Crystal & Symmetry & System & measured & Theory & Remark & Result \\
\hline
trigonal Y7Co5Ni12 & P-3m1 & double counting: fixed, bands: pbesol, kelvin: 600 & - & PBEsol+DMFT at 600 K with a fixed double counting & - & magnetic ions' share of the states at the poorer edge of the gap by DMFT, taken as 0 if there is no gap or a wide band sets it 0.00 % \\
tetragonal ZrTiPd2Si4 & P4mm & - & - & r2SCAN+SOC & - & volume 15.5 Å³ per atom \\
Y3BS2 & Fddd & - & - & r²SCAN & metallic, and in good metals electrons carry most of the heat & bulk over shear modulus 1.38; longitudinal sound speed 6.18 km/s; transverse sound speed 3.75 km/s; mean sound speed 4.14 km/s; Debye temperature 448 K; minimum lattice thermal conductivity 1.0 W/(m K) \\
rhombohedral Sr2AsCl & R-3m & - & - & HISS & doubtful & mean electron mass 0.32 electron masses \\
tetragonal Ra3Sc2O6 & I4/mmm & - & - & r²SCAN & - & volume 17.8 Å³ per atom \\
orthorhombic CsGeB3O7 & Pna21 & - & volume = 13.69 Å³/atom (293 K, diffraction) & r²SCAN & - & volume 13.9 Å³ per atom \\
CsAgMnBr4 & P21/m & - & - & r2SCAN+U+rVV10 shifted to the HSE06 gap & - & refractive index at long wavelengths 1.85; electronic permittivity 3.42; refractive index at 589 nm 1.89; birefringence at long wavelengths 0.036; birefringence at 589 nm 0.037; Abbe number 28 \\
monoclinic Sc4Fe2Ga5 & P2/m & - & - & r²SCAN & - & states at the Fermi level 0.65 per eV per atom \\
tetragonal Zr2Co2Cd & P4/mbm & - & - & r²SCAN & - & energy of formation -0.21 eV per atom \\
CsLiI2 & P4/nmm & - & - & evGW0@r2SCAN & - & calculated band gap 5.91 eV \\
hexagonal La10Sn3Sb3 & P-62m & - & - & r²SCAN & - & plasma frequency 1.88 eV; rms Fermi velocity 2.71 ×10⁵ m/s; resistivity times mean free path 46.6 ×10⁻¹⁶ Ω m²; lowest plasma frequency 1.61 eV; highest plasma frequency 2.32 eV; resistivity times mean free path along best axis 35.4 ×10⁻¹⁶ Ω m² \\
tetragonal SrCu2O2 & I41/amd & uniaxial [110] strain of +1.6%, laterally clamped & - & PBEsol & - & lowest optical phonon at the zone centre (negative if imaginary) 52.77 cm⁻¹; mean electronic relative permittivity 6.209; long-wavelength refractive index (mean over directions) 2.492 \\
V2Mo3Al & C2/m & - & - & r²SCAN & - & states at the Fermi level per eV per atom of its element (V 3d) 1.05; states at the Fermi level per eV per atom of its element (Mo 4d) 0.48; states at the Fermi level per eV per atom of its element (Al 3p) 0.26 \\
hexagonal Al5C3N & P63mc & oxygen-for-nitrogen substitution (ON), at the chemical potential limit most favorable to the defect & - & r2SCAN with HSE06 band edges & - & formation energy with Fermi level at valence band top (charge +1) -0.45 eV; formation energy with Fermi level at valence band top (charge 0) 1.15 eV; formation energy with Fermi level at valence band top (charge -1) 3.33 eV \\
cubic ordered Ga0.25Al0.75As & P-43m & - & - & HSE06 + SOC & - & undoped carriers of each sign (900 K) 5.4e+14 per cm³ \\
tetragonal strontium magnesium molybdenum oxide & - & - & - & r²SCAN & - & hole Frohlich coupling 4.58; hole polaron binding 339 meV; mean longitudinal polar phonon 69 meV \\